By experiment, one obtains for K2LiInAs2 (Cmce, 48 atoms per cell, diffraction) a unit cell volume of 1275 Å³.